Calculated properties

When Cu2Ag2Zn in No. 139 is calculated with r²SCAN, the average volume per atom is 14.2 Å³/atom.
We ran r²SCAN on SrHg2 in No. 191 and found that its average volume per atom is 28.6 Å³/atom. In experiments on it, the volume is 27.13 Å³/atom (diffraction).
We ran r²SCAN on Ag2HgSnSeS3 in No. 8 and found that its average volume per atom is 25.5 Å³/atom.
When Ag6Au in No. 166 is calculated with r²SCAN, the average volume per atom is 17.4 Å³/atom.
We ran r²SCAN on Pr2ScSi2 in No. 127 and found that its average volume per atom is 24.7 Å³/atom.
We ran r²SCAN on Y2RuCu in No. 225 and found that its average volume per atom is 20.1 Å³/atom.
When YCuSi in No. 129 is calculated with r²SCAN, the average volume per atom is 18.3 Å³/atom. Measurements on YCuSi (P63/mmc) find a volume of 18.49 Å³/atom (diffraction).
When α-tin monoxide is calculated with r²SCAN+rVV10, the average volume per atom is 17.2 Å³/atom. When it is measured, the volume is 17.48 Å³/atom (diffraction).
We ran r²SCAN on YZn3 in Cmcm and found that its average volume per atom is 18.4 Å³/atom. Experimentally, YZn3 (Pnma) has a volume of 18.62 Å³/atom (diffraction).
We ran PBEsol on LuCuO3 in No. 62 and found that its average volume per atom is 10.7 Å³/atom.
We ran PBEsol on Cs2InGaSe4 in No. 5 and found that its average volume per atom is 34.9 Å³/atom.
When HfSnS2Se2 in No. 8 (-4.5% uniaxial deformation along [001]) is calculated with HSE06+D3(BJ), the average volume per atom is 22.6 Å³/atom.
When PrZrIr in Pnma is calculated with r²SCAN, the average volume per atom is 23.8 Å³/atom.
We ran r²SCAN+rVV10 on MgPb2SnTe2S2 in No. 10 and found that its average volume per atom is 27.8 Å³/atom.
When LaYPt4Sn2 in P-6m2 is calculated with r²SCAN, the average volume per atom is 21.1 Å³/atom.
When TaZn3 in No. 187 is calculated with MACE-MPA-0 (machine-learned potential), the average volume per atom is 15.8 Å³/atom.
When In2AlPSb2 in No. 156 is calculated with r²SCAN, the average volume per atom is 29.9 Å³/atom.
We ran r²SCAN on MoNi5Rh6 in Cmmm and found that its average volume per atom is 12.7 Å³/atom.
When PbC12N4H10Cl2 in No. 2 is calculated with r²SCAN+rVV10, the average volume per atom is 12.5 Å³/atom. Measurements on PbC12N4H10Cl2 (P-1) find a volume of 12.64 Å³/atom (100 K, diffraction).
When CeNbO4I in No. 12 is calculated with r²SCAN, the average volume per atom is 19.5 Å³/atom.
We ran SevenNet-l3i5 (machine-learned potential) on Ir2AgZn4 in No. 65 and found that its average volume per atom is 16.0 Å³/atom.
When 3R-tantalum disulfide is calculated with vdW-DF3-opt2, the average volume per atom is 19.2 Å³/atom. As measured, TaS2 (Fmm2) has a volume of 35.06 Å³/atom (diffraction).
When CuMnAs in No. 129 ((001)-plane biaxial strain: -2%) is calculated with HSE06 (remark: not the ground state; doubtful: it relaxed to a cell whose proportions differ from the given one's by over 8%), the average volume per atom is 15.9 Å³/atom.
When LaInOSe2 in No. 39 is calculated with r²SCAN, the average volume per atom is 23.2 Å³/atom.
We ran LDA on SiSSe in No. 14 and found that its average volume per atom is 23.2 Å³/atom.
When SrAg4In8 in I4/mmm is calculated with r²SCAN, the average volume per atom is 23.1 Å³/atom.
We ran r²SCAN+U on Zn3Fe14O24 in No. 44 and found that its average volume per atom is 11.0 Å³/atom.
We ran PBEsol on LuHfNbO6 in P-31c and found that its average volume per atom is 12.7 Å³/atom.
When LaPd2As2 in I4/mmm is calculated with HSE06+D3, the average volume per atom is 18.4 Å³/atom.
We ran PET-OMAD-S (machine-learned potential) on RuPSe in No. 14 and found that its average volume per atom is 16.0 Å³/atom.
We ran r²SCAN on InGaMoO6 in No. 102 and found that its average volume per atom is 11.3 Å³/atom.
When a random alloy of CaLu1.25Al0.75O4 in Pnma is calculated with r²SCAN, the average volume per atom is 11.8 Å³/atom.